Computed values

[PBEsol+DMFT] Bi2FeTa6 [#189]: maximum PM-phase persistent d-shell moment = 0.197 μ_B, maximum equal-time d-shell moment = 1.752 μ_B, ratio of the quasiparticle effective mass to the band mass = 1.062
[r2SCAN meta-GGA] Ga7P2Sb5 [#8], V_Ga^{0} defect (site 7 of 7), 42 atoms/cell: average outward movement of the atoms coordinating the defect site = -0.483 Å, maximum displacement of a host atom from its unrelaxed position = 2.071 Å
[r2SCAN + spin-orbit coupling] K2Mg(NH2)4 [P21/c], holes (remark: The holes are so heavy that they may hop rather than move in bands, which the calculation assumes): thermoelectric power (TEP) at 600 K with doping of 1e+18 per cubic centimetre = 804 uV/K, thermoelectric power (TEP) at 600 K with doping of 1e+19 per cubic centimetre = 605 uV/K, thermoelectric power (TEP) at 600 K with doping of 1e+20 per cubic centimetre = 406 uV/K, thermoelectric power (TEP) at 600 K with doping of 1e+21 per cubic centimetre = 203 uV/K
[Boltzmann equation in PET-OMat, on a structure that the potential relaxed and DFT didn't] Mg4VO5 [R-3m], temperature: 300: average lattice thermal conductivity at 300 K from the Boltzmann transport equation with a machine-learned potential = 19.94 W/(m·K), phonon thermal conductivity in the direction of highest conductivity at 300 K from Boltzmann transport calculations with an ML potential = 22.29 W/(m·K), smallest principal value of the MLIP-based BTE lattice thermal conductivity tensor at 300 K = 15.23 W/(m·K), MLIP-based Boltzmann-transport lattice thermal conductivity anisotropy (highest/lowest direction) at 300 K = 1.46, mean phonon thermal conductivity κ_ph at 300 K for isotopically pure material (Boltzmann transport, machine-learned force field) = 21.27 W/(m·K), avg. phonon linewidth/frequency (300 K, BTE, ML potential) = 1.05 %
[r2SCAN meta-GGA] TiSc3N4 [#65], (201) slab: work function φ = 2.49 eV
[r2SCAN meta-GGA] FePt6Cu5 [Immm]: Fermi-level DOS including spin-orbit effects = 0.48 per eV per atom, SOC-corrected cohesive energy = 4.79 eV atom⁻¹
[MACE-MPA-0 (machine-learned potential)] Ti4S6TeSe [#8] (remark: doubtful: it includes the strain energy of another functional's geometry): enthalpy of mixing ΔH_mix from the Pm end members Ti2S3Se and Ti2S3Te = 1.976 meV per atom
[B1WC] delafossite CuYO2 [#166]: calculated E_gap = 3.93 eV [experiment: CuYO2 (phase not stated): optical gap = 3.5 eV]
[r2SCAN+D3(BJ)] SnI2O6F2 [#4], sheet, 2L (remark: doubtful): surface ionization energy = 7.41 eV
[HSE06 hybrid DFT] Ga2ZnO4 spinel: G_iso = 88.9 GPa, Young's modulus (isotropic average) = 232 GPa, isotropic Poisson's ratio = 0.303, elastic modulus C11 = 271 GPa, elastic modulus C12 = 159 GPa, elastic modulus C13 = 159 GPa [experiment: Young's modulus = 227 GPa (polycrystal)]
[r2SCAN+rVV10] cubic ZnAl2O4(110) deposited on cubic Ge(110): separation work = 1.24 J/m2, minimum atom–atom distance between film and substrate = 1.92 Å, interface dipole potential step ΔV = -0.161 eV
[r2SCAN meta-GGA] GaPd6La2Si [#59]: color coordinate L* = 78, CIELAB a* = 1, CIELAB yellow-blue coordinate b* = 7, chroma in the CIE L*a*b* colour space = 7
[r2SCAN meta-GGA] NiCo2Mo3 [#187], using the Mo3Ru2Ni cell parameters (remark: without LO-TO splitting): highest phonon wavenumber at q = 0 (without LO–TO splitting) = 199 cm-1
[r2SCAN meta-GGA] SnRb2F6 [#164]: calculated smallest direct gap = 6.52 eV, bandgap calculated with spin–orbit coupling (SOC) = 6.50 eV
[r2SCAN+rVV10] PuNpRb2S4 [#10]: shortest Np–S distance = 2.82 Å, shortest Pu–S distance = 2.82 Å, shortest Rb–S distance = 3.33 Å
[r2SCAN with HSE06 band edges] beta-MoMgO4, Li_Mg defect, 4g (0, 0.18, 0), in the defect's most favourable growth limit: energy of formation for net charge 0 with the electron chemical potential at the VBM = 1.85 eV, energy of formation for net charge -1 with the electron chemical potential at the VBM = 3.23 eV